First-principles data

Within HSE06@PBE, lithium niobite (LiNbO2) (+1.5% biaxial strain in (0001), no Poisson relaxation) is found to have a theoretical E_gap of 2.33 eV. Within r2SCAN, cubic perovskite lead metagermanate is found to have a theoretical E_gap of 0.07 eV. In the lab, PbGeO3 (phase not stated) shows an optical gap of 3.94 eV (powder, nanostructure, flower-like microstructures of nanorods 100-300 nm wide, optical absorption edge). GdFeO3-type BiRhO3 was studied in r2SCAN, where its theoretical E_gap equals 0.64 eV. In experiments on BiRhO3 (Pnma), the band gap is 1.3 eV (powder, diffuse reflectance). cubic BeZn3S4 (space group P-43m) was studied in rSCAN, where its theoretical E_gap equals 3.41 eV. cubic SrF2 (space group Fm-3m) (-0.75% biaxial strain in the (110) plane) was studied in HSE06@PBE, where its theoretical E_gap equals 9.16 eV. tetragonal Li3AuS2 (space group P42/mcm) (start: r²SCAN) was studied in GW (G0W0 from r2SCAN), where its theoretical E_gap equals 3.29 eV. Rb2KSbCl6 (space group Fm-3m) was studied in HSE06, where its theoretical E_gap equals 4.20 eV. orthorhombic NaTlCl2 (space group Cmcm) was studied in HSE06, where its theoretical E_gap equals 4.21 eV. trigonal ZrSSe (space group P3m1) was studied in HSE03, where its theoretical E_gap equals 0.56 eV. Measurements on ZrSSe (P-3m1) find a band gap of 1.46 eV (single crystal, n-type, approximate). rhombohedral CaZnC2O6 (space group R-3) was studied in PBE0@PBE, where its theoretical E_gap equals 7.02 eV. orthorhombic ScCo3C (space group Cmcm) was studied in r2SCAN, where its theoretical E_gap equals 0.00 eV. Within HSE06, monoclinic LiOH·H2O (space group Pm) is found to have a theoretical E_gap of 6.84 eV. zinc-blende AlAs (space group F-43m) (-0.8% biaxial strain in the (111) plane) was studied in GW (G0W0 from PBE), where its theoretical E_gap equals 1.97 eV. In experiments on unstrained AlAs (F-43m), the band gap is 2.16 eV (298 K). Within r2SCAN+D3, triclinic Si2IBr4 (space group P-1) is found to have a theoretical E_gap of 2.80 eV. orthorhombic Cu2GaSiPS3 (space group Pmn21) was studied in HSE06, where its theoretical E_gap equals 1.33 eV. Within PBE, Cs2PbSnBr5Cl (space group Amm2) is found to have a theoretical E_gap of 1.16 eV. ZrNBr (space group P213) was studied in r2SCAN+rVV10, where its theoretical E_gap equals 2.67 eV. Within HSE06, cubic Rb2TlBiF6 (space group Fm-3m) is found to have a theoretical E_gap of 3.80 eV. orthorhombic BaSrTiO4 (space group Cmcm) was studied in an optimally tuned hybrid with spin-orbit coupling, where its theoretical E_gap equals 6.16 eV. orthorhombic RbNaCuI3 (space group Cmcm) was studied in HSE06, where its theoretical E_gap equals 3.83 eV. fluorite-type lanthanum dihydride (space group Fm-3m) (-0.5% (001) biaxial strain) was studied in PBE, where its theoretical E_gap equals 0.00 eV. As measured, unstrained LaH2 (Fm-3m) has a band gap of 0 eV (metallic, no gap). rhombohedral Li5BiS4 (space group R-3m) was studied in r2SCAN+D4, where its theoretical E_gap equals 0.00 eV. Within r2SCAN, rhombohedral Ti2Fe3Sb2 (space group R3m) is found to have a theoretical E_gap of 0.00 eV. PdCl2 (space group C2/c) was studied in HSE06, where its theoretical E_gap equals 2.36 eV.